DFT-r2SCAN gives the Mössbauer signal from 193Ir nuclei in Fe2IrPt9 in P4/mmm a δ_IS (Ir, rel. to Ir metal) of -0.74 mm/s.
derived from HSE06, and from the study of self-trapping (r2SCAN, with the carrier's self-interaction removed), with any spin-orbit correction predicts that Cs2CaHgF6 in R3 has a theoretical band gap (including any spin-orbit correction) minus the self-trapped electron level depth of 1.69 eV.
r2SCAN+U predicts that BaGd2CoO5 in Immm has a maximum sphere-projected spin moment of 6.86 μ_B.
r2SCAN+rVV10 gives PdGeSeS2 in C2/m a high-frequency edge of the phonon DOS of 419 cm-1, an ω_LO,max at Γ of 416 cm-1, a centroid of the phonon DOS of 210 cm-1, a Debye temperature θ_D from the average phonon frequency of 404 K, a largest gap in the vibrational density of states (VDOS) of 21 cm-1 and an E_ZPE of 39.1 meV/atom.
r2SCAN+rVV10 predicts that Fm-3m Au(100) on Im-3 IrAs3(100) has a minimum distance across the interface d_min of 2.40 Å and a potential step due to the interface dipole of -0.0320 eV.
DFT-HSE06 predicts that BeB2S4 in I-4 has a theoretical lowest direct bandgap of 3.29 eV.
PET-OMAD-S (machine-learned potential) gives Pd4Ag in R-3m a V/N of 15 A^3/atom.
DFT-HSE06 gives IrAl2 in Fm-3m a DOS within ~0.2 eV of E_F of 0.357 states/eV per atom and an average Fermi velocity of 10.11 10⁵ m/s.
HSE06+SOC gives hole carriers in Ga2Se3 (digallium triselenide) in I41md a thermopower at 900 K for a doping level of 1e+18 cm⁻³ of 668 μV/K, a thermopower at 900 K for a doping level of 1e+19 cm⁻³ of 471 μV/K, a thermopower at 900 K for a doping level of 1e+20 cm⁻³ of 283 μV/K and a thermopower at 900 K for a doping level of 1e+21 cm⁻³ of 126 μV/K.
DFT-r2SCAN gives Cr2Ni3Rh3 in Pmmm a Cr local moment of 2.66 μ_B.
DFT-r2SCAN gives MnCu14Al in Amm2 a total magnetic moment per atom of 0.0 μB/atom.
DFT-HSE06 gives Re2CoSn3 in Cmmm (remark: doubtful: the cells may be in different spin or electronic states, so their differences needn't come from the stated change) a lowest optical phonon frequency at Γ (imaginary shown as negative) of -155.7 cm-1.
r2SCAN+rVV10 predicts that BaTcO4I in C2/m has an E_hull of 40 meV/atom, a crystal binding energy relative to isolated atoms of 5.08 eV/atom, a mass density of 4.21 g/cc and a DFT+SOC formation energy of -1.971 eV/atom.
DFT-r2SCAN gives CdBeSe2 in I-42d a n_o of 2.509 and a n (E ∥ c) of 2.416.
DFT (LDA) gives GaAlO3 in P21/m a ΔH_f of -2.7 eV/atom.
vdW-DF-cx predicts that CuAl2-type diiron boride has a V/N of 9 A^3/atom. As measured, it has a volume of 9.24 Å³/atom (diffraction).